formula, space group, system, theory, remark, result, observed
hexagonal Zr₂PdGa₃, "P6₃/mmc, #194", -, r2SCAN, -, Zr-4d N(EF) per eV per Zr atom 0.80; Pd-4d N(EF) per eV per Pd atom 0.27; Ga-4s N(EF) per eV per Ga atom 0.023; Ga-4p N(EF) per eV per Ga atom 0.15, -
tetragonal Co₃AgAl₃, "I4mm, #107", -, r2SCAN, doubtful: it includes the strain energy of another functional's geometry, formation enthalpy -0.09 eV atom⁻¹, -
orthorhombic SnSi₅C₂, "Pmm2, #25", +1.8% [010]/[100] shear strain, r2SCAN, -, mean nearest-neighbor separation 2.034 Å; shortest C–X distance (X in the first shell) 1.612 Å; maximum distance from C to its first-shell neighbors 1.612 Å, -
monoclinic MgSiSe₃, "P2₁/c, #14", -, r2SCAN+rVV10 shifted to the HSE06 gap, -, long-wavelength refractive index 2.39; ion-clamped dielectric constant 5.70; n(589 nm) 2.53; optical anisotropy Δn in the long-wavelength limit 0.051; double refraction for 589 nm light 0.075; Abbe number 12, -
hexagonal Hf₃Pd₂Zn₃, "P6̄2m, #189", -, r2SCAN, -, mean Hf Bader volume 14.8 Å^3; mean Pd Bader volume 21.4 Å^3; mean Zn Bader volume 18.5 Å^3, -
TiSn3O8, Immm, interstitial H, HSE06, further charges may be stable, emission FWHM at 300 K for hole capture in charge state 0 0.68 eV, -
monoclinic Cu₂RhSeS₂, "C2/m, #12", -, r2SCAN, -, σ_abs/V for a small spherical nanoparticle in water at λ = 400–700 nm 20 μm²/μm³; σ_abs/V for a small spherical nanoparticle in water at λ = 700–1350 nm 5.3 μm²/μm³, -
trigonal Ti₆Al₂O, "P3̄m1, #164", with the lattice vectors of Ti₆In₂O, r2SCAN, -, mean nearest-neighbor separation 2.300 Å; mean distance d_avg of the 12 nearest atoms from the Al site 2.945 Å, -
rhombohedral MgCd₂Sn₂Se₅, "R3̄m, #166", -, PBEsol, -, atomic volume 23.5 Å^3/atom, -
monoclinic ZnSiAsP, "Cc, #9", Si-on-Zn antisite, r2SCAN with HSE06 band edges, -, "zero-phonon line for hole capture in charge state +1 1.23 eV; relaxation energy E_rel (hole capture, initial charge +1) 0.24 eV; average phonon energy for hole capture in charge state +1 33 meV; Huang–Rhys factor (lower bound) for hole capture in the +1 charge state 7.3; classical NMP hole-capture barrier (initial charge state +1) 1.04 eV; emission maximum assuming radiative hole capture by a center of charge +1 0.99 eV", -
RhPt5Ge2, I422, -, r2SCAN, -, atomic volume 15.0 Å^3/atom, -
tetragonal Ag₂CuAsS₄, "I4̄2m, #121", -, PBEsol, -, bulk elastic modulus 71 GPa, -
orthorhombic Mg₃ZnO₄, "Pmmm, #47", -, r2SCAN, -, rms atomic displacement of magnesium per Cartesian direction at 298 K 0.065 Å; rms atomic displacement of zinc per Cartesian direction at 298 K 0.068 Å; rms atomic displacement of oxygen per Cartesian direction at 298 K 0.065 Å, -
PbSnPo2, R-3m, "(11-20) surface, 9.2 Å film", MS0, -, E_vac − E_CBM 4.06 eV, -
orthorhombic CaAuIn₂, "Cmcm, #63", -, r2SCAN, -, percentage change in lattice constant a for a volume change of 1% 0.22; per cent change in b-axis length for a unit-cell volume change of 1 per cent 0.38; linear strain along c (%) per 1% increase in volume 0.40, -
tetragonal Zr₁₂TiZn₃, "P4/mmm, #123", -, r2SCAN, -, average net Bader charge per Zr atom 0.33 e; average net Bader charge per Ti atom 0.19 e; average net Bader charge per Zn atom -1.38 e, -
tetragonal Tc₅Si₃, "P4/mmm, #123", -, r2SCAN, -, formation enthalpy -0.30 eV atom⁻¹, -
cubic Cs₂KSmCl₆, "Fm3̄m, #225", p-type conduction, r2SCAN with spin–orbit coupling, -, "S (300 K, doping 1e+18 cm⁻³) 748 uV/K; S (300 K, doping 1e+19 cm⁻³) 550 uV/K; S (300 K, doping 1e+20 cm⁻³) 351 uV/K; S (300 K, doping 1e+21 cm⁻³) 154 uV/K", -
rhombohedral Ag₂HfCl₆, "R3̄, #148", -, RS-DDH, -, calculated minimum direct band gap 5.298 eV, -
trigonal ZrTa₂C₃, "P3̄m1, #164", -, PBEsol, -, atomic volume 11.5 Å^3/atom, -
amorphous La₂O₃, -, "Ni at the La position, site-averaged", r2SCAN, the same calculation in HSE06 failed its lab check; a learned potential made the glass, (+1/0) level relative to the valence band maximum 0.37 eV; (0/−1) level relative to the valence band maximum 1.21 eV; (−1/−2) level relative to the valence band maximum 2.58 eV; (+1/−1) level relative to the valence band maximum 0.79 eV, -
HfZrLiZn, P4mm, -, PBEsol, -, Debye temperature from elastic constants 253.2 K, -
monoclinic AsTeSe₃, "P2₁/m, #11", -, r2SCAN+rVV10, -, shear modulus G 14 GPa; Young's modulus of elasticity 37 GPa, -
V₂C(010) on top of cubic GaN(110), -, -, r2SCAN+rVV10, -, shortest nearest-neighbor distance across the interface 1.97 Å, -
monoclinic Mo₂WVSe₅Te₃, "Pm, #6", -, rev-vdW-DF2, "doubtful: the average over energy may be far from the value at the Fermi level itself, and can even change the other way", density of states within about 0.4 eV of the Fermi energy 0.463 states/eV per atom, -
trigonal Mg₂ZnAs₂, "P3m1, #156", "(0001) biaxial strain, ε = -1.5%", PBEsol, -, strain energy 4.220 meV atom⁻¹; mean in-plane stress (negative in compression) -2.275 GPa, -
YScMgAl, F-43m, -, r2SCAN, -, first-neighbor distance r(Sc–Al) 3.10 Å; first-neighbor distance r(Sc–Mg) 3.10 Å; first-neighbor distance r(Y–Mg) 3.10 Å, -
orthorhombic Pd₃Pt₂Al, "Cmmm, #65", -, r2SCAN, -, single-crystal elastic constant C44 90.8 GPa; single-crystal elastic constant C55 91.2 GPa; single-crystal elastic constant C66 91.9 GPa, -
rhombohedral Mg₂Cd₃S₅, "R3̄m, #166", "(101̄0)-plane biaxial strain: +2%, cell clamped out of plane", r2SCAN, -, lowest optical-branch frequency at the BZ center (negative for an imaginary mode) 45.67 1/cm; mean electronic dielectric constant ε∞ 6.451; orientationally averaged refractive index in the long-wavelength limit 2.540, -
hexagonal La₃CuPbSe₇, "P6₃, #173", -, PET-OMat-S (machine-learned potential), -, formation enthalpy -1.34 eV atom⁻¹, -
orthorhombic niobium(IV) telluride, "Fmm2, #42", -, SCAN+rVV10, -, atomic volume 27.0 Å^3/atom, NbTe2 (C2/m): volume = 26.20 Å³/atom (diffraction)
monoclinic C₃H₉ClOPdS, "P2₁/c, #14", -, r2SCAN+rVV10, -, O 2p orbital occupancy per atom 4.8; occupied O 2p band center relative to the valence band maximum -3.15 eV; S 3p orbital occupancy per atom 2.4; occupied S 3p band center relative to the valence band maximum -6.11 eV; Cl 3p orbital occupancy per atom 5.5; occupied Cl 3p band center relative to the valence band maximum -2.61 eV, -